DFT results

We ran DFT (r2SCAN) on Al₃Ge₂PtY₃(0001) in P-62m (terminated by Y₃Pt over Al₃Ge₂) and found that its electron work function is 3.56 eV.

We ran DFT (r2SCAN) on FeH₈Mg₂Sr in P-3m1 and found that its density-of-states mass of conduction electrons is 1.7 m_e, its effective density of states in the conduction band at 300 K is 5.6e+19 cm^-3, its splitting between the lowest and second-lowest conduction bands is 1.27 eV, its hole effective mass mp* is 7.8 m_e, its hole density-of-states effective mass is 15 m_e and its Nv at 300 K is 1.5e+21 cm^-3.

When the (001) surface of Co2NiB in Pnma is calculated with DFT (r2SCAN), the surface energy is 2.71 J m-2.

When Si₃Sn in Pmma ([001] axis strained uniaxially by -1%) is calculated with hybrid DFT (HSE06), the electronic density of states near the Fermi level (within about 0.2 eV) is 0.053 states/eV per atom.

When Br₇GePtSm in P2₁/m is calculated with r²SCAN+rVV10 (remark: 4f levels left out), the theoretical smallest direct band-gap energy Eg,dir is 1.25 eV.

We ran hybrid DFT (HSE06) on Rb₃NpO₄(OH)₂·H₂O(010) in P2₁/c (terminated by OH over RbH, from the bulk band edges) and found that its surface ionization potential (IP) is 6.07 eV.

We ran DFT (r2SCAN) on AlBaIn in C2/m and found that its In quadrupolar coupling magnitude is 48.5 MHz, its highest nuclear quadrupole resonance frequency of indium is 7.62 MHz, its electric field gradient (EFG) Vzz at aluminum nuclei is -0.71 ×10²¹ V/m², its electric field gradient asymmetry η at the aluminum nucleus is 0.42, its Al quadrupolar coupling magnitude is 2.51 MHz and its highest nuclear quadrupole resonance frequency of aluminum is 0.730 MHz.

When CaFeNiP₂ in I-4m2 is calculated with DFT (r2SCAN), the bulk modulus B0 is 68 GPa.

We ran r²SCAN+rVV10 on Cl₈KNaTl₂ in I-4 and found that its number of electrons in occupied 3p states per K atom is 6.0, its potassium 3p band centre (filled states only, valence band top at zero) is -10.77 eV, its number of electrons in occupied 6s states per Tl atom is 1.0, its thallium 6s band centre (filled states only, valence band top at zero) is -5.68 eV, its number of electrons in occupied 6p states per Tl atom is 1.3 and its number of electrons in occupied 3p states per Cl atom is 5.5.

We ran DFT (r2SCAN) on Co₂GeNSr in Cmcm and found that its second-order elastic constant C11 is 179 GPa, its second-order elastic constant C12 is 48.9 GPa, its second-order elastic constant C13 is 86.3 GPa, its second-order elastic constant C22 is 242 GPa, its second-order elastic constant C23 is 43.8 GPa and its second-order elastic constant C33 is 194 GPa.

We ran r²SCAN+rVV10 on Br₂TaTe₂ in C2/m and found that its enthalpy of formation is -0.59 eV atom⁻¹.

When SbSe₄Sr₃ in I4/mmm is calculated with r²SCAN+rVV10, the DOS at EF is 0.11 per eV per atom.

When a La interstitial (Laᵢ) in pyrochlore Hf₂La₂O₇ in Fd-3m is calculated with r²SCAN with HSE06 band edges (remark: further charges may be stable), the photoluminescence linewidth at 300 K for recombination of a valence-band hole with the defect in charge state +2 is 0.54 eV.

We ran r²SCAN+U on Ba₃CuO₉Sb₂ in Cc and found that its abs(m_spin) on Cu (SOC) is 0.69 μ_B.

When GaLaYZn in F-43m is calculated with DFT (r2SCAN), the L* is 80, the a* (CIELAB colour) is 1, the CIELAB b* is -4 and the chroma C* is 4.

When C₁₄H₁₁BrClNO in P-1 is calculated with r²SCAN+rVV10, the mean atoms-in-molecules (AIM) basin volume for C is 9.8 Å^3, the mean atoms-in-molecules (AIM) basin volume for H is 6.3 Å^3, the mean atoms-in-molecules (AIM) basin volume for O is 16.5 Å^3, the mean atoms-in-molecules (AIM) basin volume for N is 14.1 Å^3, the mean atoms-in-molecules (AIM) basin volume for Br is 38.0 Å^3 and the mean atoms-in-molecules (AIM) basin volume for Cl is 30.4 Å^3.

We ran DFT (r2SCAN) on AgAlGa in P3m1 and found that its number of electrons in occupied 4d states per Ag atom is 9.7, its DOS-weighted average of E − EF over occupied Ag 4d states is -5.68 eV, its number of electrons in occupied 4s states per Ga atom is 1.2, its DOS-weighted average of E − EF over occupied Ga 4s states is -5.92 eV, its number of electrons in occupied 4p states per Ga atom is 2.2 and its DOS-weighted average of E − EF over occupied Ga 4p states is -4.10 eV.

When Al_Ge or Al_Si at the Ge/Si(001) interface (sheet concentration of 1.69×10¹⁴ atoms/cm²) is calculated with hybrid DFT (HSE06), the relative energy E_rel on an interior Si lattice site (main interface site taken as zero) is 0.66 eV, the energy for Ge-site substitution in the second atomic layer of Ge with respect to the main interfacial site is 0.00 eV and the relative energy E_rel on an interior Ge lattice site (main interface site taken as zero) is -0.10 eV.

We ran HSE03 on SrAgIn2 in Cmcm and found that its electronic density of states near the Fermi level (within about 0.4 eV) is 0.334 states/eV per atom.

When BaF₄Zn in Cmc2₁ is calculated with r²SCAN+rVV10, the average volume per atom is 14.5 Å^3/atom. Experimentally, BaF4Zn (Cmc21) has a volume of 14.85 Å³/atom (295 K, diffraction).

We ran r²SCAN+rVV10 on a-Te₀.₅₃Ge₀.₄₇ (remark: a learned potential made the glass; its conductivities tend to be high) and found that its k_min(300 K) in the Cahill-Pohl model is 0.29 W/mK, its Cahill–Pohl κ_min in the high-temperature limit is 0.30 W/mK, its longitudinal sound velocity vl is 2.49 km/s and its transverse elastic wave velocity is 1.35 km/s.

When Pt₃S₂Se₄ in P3m1 is calculated with r²SCAN+rVV10 (remark: without LO-TO splitting), the highest phonon wavenumber at q = 0 (without LO–TO splitting) is 319 cm-1.

When F₆SiSn in Fm-3m is calculated with DFT (r2SCAN), the shear modulus μ is 15.2 GPa, the modulus of elasticity in tension is 42.1 GPa, the Poisson's ratio σ is 0.38, the D_calc is 3.16 g cm⁻³, the K is 60.9 GPa and the universal anisotropy index (5G_V/GR + KV/KR − 6) is 14.

When a neutral vacant Mg site (Va_Mg) in Co₂Mg₃Sm₄ in P2/m (1b lattice site, (x, y, z) = (0, 0.5, 0), Mg-rich chemical potential limit) is calculated with DFT (r2SCAN), the ΔEf without atomic relaxation is 1.45 eV and the net magnetic moment change without the 4f contribution is 0.4 μ_B.

When Ba₈Bi₈In₈O₄₈Sr₇V in P1 is calculated with DFT-PBEsol (remark: the magnetic order is undecided), the net spin moment is 0.01 μB per atom.

When Ba₂HfO₆Sc in Fm-3m is calculated with PET-OMAD-S (machine-learned potential) (remark: without LO-TO splitting), the highest phonon wavenumber at q = 0 (without LO–TO splitting) is 740 cm-1.

When Ga₇N₂P₂Sb₃ in R3m is calculated with vdW-DF2 (remark: doubtful: it includes the strain energy of another functional's geometry), the enthalpy of formation is 0.09 eV atom⁻¹.

When La substituting for Ca (La_Ca) in anorthite (Al₂CaO₈Si₂) in P-1 (most favourable growth environment for this defect, position 2i, (x, y, z) = (0.19, 0.08, 0.08)) is calculated with r²SCAN with HSE06 band edges (remark: further charges may be stable), the defect formation energy at mid-gap is -0.76 eV.

We ran DFT (r2SCAN) on Ga₅Ru₂Sr in Immm and found that its optical dielectric constant (real part, 633 nm) is -6.7 and its absorptive part ε2 of the complex permittivity for 633 nm light is 16.

We ran GFN1-xTB (tight binding) on N₄NbTi₃ in I4/mmm and found that its bulk modulus B0 is 247 GPa.

When NaZnPOS3 in P1 is calculated with DFT (r2SCAN), the hull distance is 58 meV per atom, the E_coh is 3.65 eV atom⁻¹ and the D_calc is 2.66 g cm⁻³.

When F₂Hg(110) in Fm-3m (film thickness 15.7 Å) is calculated with BEEF-vdW, the surface ionization potential (IP) is 7.67 eV.